{"compound": "YNiSb", "space_group": "F-43m", "method": "rVV10", "lattice constant a [Å]": 6.410, "experiment": "a = 6.312 Å (diffraction)"}
{"compound": "Sr4PSe2", "space_group": "Cmcm", "method": "r2SCAN meta-GGA", "lattice constant a [Å]": 4.344, "lattice constant b [Å]": 14.37, "lattice constant c [Å]": 14.69}